{"formula": "BaCr₁₀S₁₆", "sg": "P-1, triclinic", "xc": "r2SCAN", "energy above hull [meV/atom]": 0.0, "cohesive energy [eV/atom]": 4.30, "density [g/cm³]": 3.79}
{"formula": "C₁₀H₄CuN₅O₂", "sg": "P-1, triclinic", "xc": "r2SCAN+rVV10", "energy above hull [meV/atom]": 298, "cohesive energy [eV/atom]": 5.49, "density [g/cm³]": 1.91}
{"formula": "Na₂ThSnSe₄", "sg": "P2/m, monoclinic", "xc": "r2SCAN+rVV10", "energy above hull [meV/atom]": 32, "cohesive energy [eV/atom]": 4.27, "density [g/cm³]": 5.47, "formation energy with spin-orbit coupling [eV/atom]": -1.404}
{"formula": "Hf2N2Se", "sg": "Immm", "xc": "r2SCAN", "energy above hull [meV/atom]": 34, "cohesive energy [eV/atom]": 6.83, "density [g/cm³]": 8.82, "formation energy with spin-orbit coupling [eV/atom]": -1.857}
{"formula": "TaWO₅", "sg": "C2/c, monoclinic", "xc": "r2SCAN+U", "remark": "Two compounds that might be among its lowest competing phases, W8O21 (from the Materials Project, space group Pbam, with 116 atoms in its primitive cell) and W25O73 (from the Materials Project, space group P2/c, with 196 atoms in its primitive cell), went uncalculated, so the energy above the hull may be too low", "energy above hull [meV/atom]": 29}
{"formula": "K₃VO₂S₂", "sg": "P2₁/c, monoclinic", "xc": "r2SCAN", "energy above hull [meV/atom]": 0.0, "cohesive energy [eV/atom]": 4.28, "density [g/cm³]": 2.31}
{"formula": "C₁₅H₁₄O₅", "sg": "P-1, triclinic", "xc": "r2SCAN+rVV10", "energy above hull [meV/atom]": 236, "cohesive energy [eV/atom]": 5.06, "density [g/cm³]": 1.48}
{"formula": "K₂Be₅As₄", "sg": "Cmcm, orthorhombic", "xc": "r2SCAN", "energy above hull [meV/atom]": 42, "cohesive energy [eV/atom]": 3.30, "density [g/cm³]": 3.78}
{"formula": "K₆AmO₆", "sg": "R-3, rhombohedral", "xc": "r2SCAN", "energy above hull [meV/atom]": 0.0, "cohesive energy [eV/atom]": 3.68, "density [g/cm³]": 3.92, "formation energy with spin-orbit coupling [eV/atom]": -1.859}
{"formula": "LaGaO₂S", "sg": "P4mm, tetragonal", "xc": "r2SCAN", "energy above hull [meV/atom]": 80, "cohesive energy [eV/atom]": 5.57, "density [g/cm³]": 5.37}
{"formula": "LiHgPdF₆", "sg": "P4₂nm, tetragonal", "xc": "r2SCAN", "energy above hull [meV/atom]": 56, "cohesive energy [eV/atom]": 3.13, "density [g/cm³]": 5.96, "formation energy with spin-orbit coupling [eV/atom]": -1.861}
{"formula": "CeP₂", "sg": "Cc, monoclinic", "xc": "r2SCAN", "energy above hull [meV/atom]": 0.0, "cohesive energy [eV/atom]": 4.79, "density [g/cm³]": 5.03}
{"formula": "EuAgMo₂O₈", "sg": "I-4, tetragonal", "xc": "r2SCAN", "energy above hull [meV/atom]": 0.0, "cohesive energy [eV/atom]": 5.45, "density [g/cm³]": 6.08}
{"formula": "NpTe₂", "sg": "P4/nmm, tetragonal", "xc": "r2SCAN+rVV10", "remark": "One compound that might be among its lowest competing phases, Np3Te5 (structure by analogy, space group Pnma, with 32 atoms in its primitive cell), went uncalculated, so the energy above the hull may be too low", "energy above hull [meV/atom]": 0.0}
{"formula": "RaCo₂N₂", "sg": "I4/mcm, tetragonal", "xc": "r2SCAN", "remark": "One compound that might be among its lowest competing phases, RaCoN (structure by analogy, space group Pnma, with 60 atoms in its primitive cell), went uncalculated, so the energy above the hull may be too low", "energy above hull [meV/atom]": 22}
{"formula": "BaSrGeS₄", "sg": "P2₁/m, monoclinic", "xc": "r2SCAN+rVV10", "energy above hull [meV/atom]": 0.0, "cohesive energy [eV/atom]": 4.64, "density [g/cm³]": 3.85}